Simulation summary

Within HSE06, zinc-blende BP is found to have a bulk modulus in HSE06 of 174 GPa, a shear modulus in HSE06 of 175 GPa and a Young's modulus in HSE06 of 394 GPa. When it is measured, the bulk modulus is 172 GPa, the shear modulus is 136 GPa and the Young's modulus is 362 GPa (polycrystal, nanoindentation).